DFT results

Task: estimate the r2SCAN with spin-orbit coupling, self-consistent result for Cl$_{7}$CsMnRe (space group P3m1, No. 156).
Answer: self-consistent anisotropy constant K in r2SCAN 4.15 MJ/m³ and self-consistent anisotropy energy per magnetic atom in r2SCAN 3.649 meV

Q: What does PBE give for RuTi (space group Pm-3m, No. 221) (lattice parameters set to ZrRu values)?
A: The density of states within about 0.2 eV of the Fermi level is 0.291 states/eV per atom and the mean Fermi velocity is 5.055 10⁵ m/s.

Task: estimate the HSE06 result for KNaIn2Te4 (space group I422).
Answer: theoretical band gap 1.59 eV

When HgSe (F-43m) is measured, the band gap is 0.0 eV (zero-gap material).
Task: estimate the HSE06 result for cinnabar-type HgSe.
Answer: theoretical band gap 1.56 eV

Task: estimate the PBEsol result for As$_{2}$CaFeLi (space group P4/nmm, No. 129).
Answer: volume 16.8 Å³/atom

Task: estimate the r2SCAN+rVV10 result for SiAs2S5 (space group C2).
Answer: density 2.45 g/cm³, energy above competing phases 55 meV/atom and cohesive energy 3.62 eV/atom

Q: What does r2SCAN+U+rVV10 give for AgCl$_{6}$Ti (space group P-1, No. 2)?
A: The formation energy is -1.24 eV/atom.

Q: What does GFN1-xTB (tight binding) give for β-Sn (space group I4$_{1}$/amd, No. 141) (pressurized to 1 GPa)?
A: The lowest optical phonon at the zone centre (negative if imaginary) is -54.08 cm⁻¹.

Task: estimate the r2SCAN+rVV10 result for Cs$_{2}$Pd$_{3}$Si$_{3}$ (space group C2, No. 5).
Answer: volume 25.7 Å³/atom

Task: estimate the r2SCAN+U result for schafarzikite-type NiO$_{4}$Sb$_{2}$.
Answer: density 5.75 g/cm³ and energy above competing phases -28 meV/atom

Experimentally, unstrained AlHO2 (Pmn21) has a volume of 7.05 Å³/atom (diffraction).
Task: estimate the MACE-MPA-0 (machine-learned potential) result for delta-AlHO$_{2}$ (space group Pmn2$_{1}$, No. 31) (under biaxial strain of -1.5% in the (001) plane).
Answer: volume 7.1 Å³/atom

Task: estimate the r2SCAN result for W2IrCu (space group Pmm2).
Answer: density of states within about 0.2 eV of the Fermi level 0.607 states/eV per atom, mean Fermi velocity 4.240 10⁵ m/s, shear modulus (Hill average) 109.4 GPa, Young's modulus (Hill average) 292.9 GPa, Drude plasma energy (mean over directions) 5.046 eV and resistivity times mean free path, ρλ (mean over directions) 9.856 10⁻¹⁶ Ω m²

Task: estimate the r2SCAN result for Ni7Rh4H4 (space group I4/mmm).
Answer: density 9.99 g/cm³, energy above competing phases 45 meV/atom, cohesive energy 4.21 eV/atom and states at Fermi level 0.80 per eV per atom

Task: estimate the r2SCAN+U result for LiZnFeV2O8 (space group Cm) (element: Li).
Answer: mean binding energy of the Li 4.82 eV per atom, mean voltage for removing all the Li 4.82 V, swelling with the Li, against the emptied crystal 4.1 %, energy above rivals with all the Li removed 90 meV per atom and mean voltage of taking out all its Li 4.82 V

Task: estimate the PBE result for Cl$_{2}$Co (space group P4$_{2}$/mnm, No. 136).
Answer: net magnetic moment 0.00 μB/atom

Q: What does r2SCAN give for CoNaS$_{2}$ (space group I4/mcm, No. 140)?
A: The volume is 18.6 Å³/atom.